[PBEsol] AgIn2PSe2 in I-4m2, +1% biaxial strain in the (001) plane, other dimensions held: lowest zone-center optical phonon frequency (negative if imaginary) = 33.77 1/cm
[r2SCAN] NaCdGe in Imm2: ρλ along the worst axis = 37.2 ×10⁻¹⁶ Ω m²
[r2SCAN+rVV10] Bi₂RuO₅(O₂) in P1̄: net magnetization = 0.10 Bohr magnetons per atom
[mBJ] galena (lead sulfide): calculated Eg = 1.18 eV; vs observed: band gap = 0.41 eV (cubic, 298 K)
[r2SCAN] (100) intermetallic Mn₂CoSn surface in Imm2: work function = 3.90 eV
[r2SCAN] MgTiIr4Zn2 in P4/mmm: reflectivity at 450 nm = 54 %, reflectivity at 550 nm = 53 %, reflectivity at 633 nm = 48 %, reflectivity at 650 nm = 48 %
[r2SCAN] a-Al₄₂.₈₆N₁₄.₂₉O₄₂.₈₆, Liᵢ, average over sites (remark: the same calculation in HSE06 failed its lab check in oxides; a learned potential made the glass): E(+1/0) - E_VBM = 3.82 eV
[r2SCAN] BaRuPF in P4/nmm: incompressibility = 89 GPa
[r2SCAN] Ba₄MgGe₂N₆ in Fddd: electron–LO-phonon coupling constant αe = 1.84, polaron binding energy for electrons = 64 meV, electron polaron mass = 0.48 m₀, average energy of the polar longitudinal-optic modes = 34 meV
[HSE06] tungsten trioxide (WO₃) in Pm3̄m, W 4f7/2 photoelectron line: binding energy below the valence band edge = 32.79 eV
[r2SCAN+U] magnesium nickel tungsten oxide (Mg₂NiWO₆) in R3: incompressibility = 169 GPa
[r2SCAN with HSE06 band edges] monoclinic ZrO2 in P21/c, Ge on Zr's site, in the growth that favours it most (remark: further charges may be stable): formation energy with the Fermi level at midgap = 1.45 eV
[anisotropic Eliashberg theory in r2SCAN] intermetallic Sc₃Rh₄Al in P4/nmm: anisotropic Eliashberg Tc (r2SCAN, with any spin-orbit correction) = 0.0 K
[r2SCAN+rVV10] a-Si₀.₆₃La₀.₃₇O₁.₂₇₅N₀.₃₆ (remark: a learned potential made the glass): site-averaged La Born charge = 4.03 e, site-averaged N Born charge = -2.41 e, site-averaged O Born charge = -2.08 e, site-averaged Si Born charge = 3.20 e
[r2SCAN+rVV10] copper tungsten telluride (Cu₃WTe₄) in P4̄3m: PDOS(EF) of copper 3d orbitals per eV per atom of Cu = 0.12, PDOS(EF) of tungsten 5d orbitals per eV per atom of W = 2.10, PDOS(EF) of tellurium 5s orbitals per eV per atom of Te = 0.015, PDOS(EF) of tellurium 5p orbitals per eV per atom of Te = 0.36
[r2SCAN+U] manganese vanadium oxide (MnVO₄) in Pc: Vzz(Mn) = 2.34 ×10²¹ V/m², EFG asymmetry parameter η at the Mn site = 0.87, magnitude of e²qQ/h at the Mn site = 18.6 MHz, position of the highest-frequency peak in the manganese NQR spectrum = 5.03 MHz, Vzz(V) = -6.64 ×10²¹ V/m², EFG asymmetry parameter η at the V site = 0.93
[r2SCAN] intermetallic Sc₃Hf₂Zr₃ in Immm: incompressibility = 78 GPa
[r2SCAN+U] CaCr2O4 in Cmcm: average volume per atom = 10.3 Å³ per atom; vs observed: CaCr2O4 (Pmmn): volume = 11.79 Å³/atom (diffraction)
[r2SCAN] lanthanum yttrium oxide (LaYO₃) in Ibca, La 3d photoelectron line, reference: fcc lanthanum, in space group 225: initial-state component of the XPS chemical shift = -4.14 eV
[r2SCAN] CaAg₂P₄O₁₂ in P4/nbm, at 300 kelvin: phonon thermal conductivity (κph) = 1.7 W/m-K, isotopically pure lattice thermal conductivity = 1.7 W/m-K, polycrystalline lattice thermal conductivity (100 nm grain size) = 1.5 W/m-K, lattice thermal diffusivity (D_lat) = 0.77 mm²/s, CV = 2.18 MJ/(m³ K), heat-capacity-weighted anharmonic linewidth (% of frequency) = 2.8
[r2SCAN] LaCu3Rh4O12 in Im-3 (remark: may be too low, without LO-TO splitting): highest phonon frequency ω_max = 664 1/cm
[r2SCAN] calcium cadmium oxide (Ca₄CdO₅) in I4/m: effective mass of conduction electrons within the a–b plane = 0.43 m₀, c-axis electron effective mass = 0.45 m₀
[r2SCAN+SOC] NaH₂F₃ in Pnma: VB spin splitting = 0.00 meV, linear-in-k valence-band spin-splitting parameter = 0.00 eV Å, CB spin splitting = 0.00 meV, spin-splitting coefficient αCB = 0.00 eV Å
[r2SCAN] rubidium rhodium sulfide (RbRh₃S₅) in C2/m: electron mass 10° off the ab-plane normal = 1.0 m₀, electron effective mass along the b axis = 1.4 m₀, effective electron mass at 10° to the a direction = 12 m₀